Simulation summary

According to a Pourbaix diagram (r2SCAN, with tabulated energies of ions and oxides), the zirconium tin carbide Zr5Sn3C in P63/mcm (pH: 7) has an aqueous decomposition free energy ΔG_pbx at 0 V and pH 7 of 2.71 eV per atom, a mole fraction of constituent elements other than O and H leached or evolved as gas at 0 V, pH 7 of 11 % and a Pilling–Bedworth ratio for the O-containing solids formed at pH 7 and 0 V of 1.6.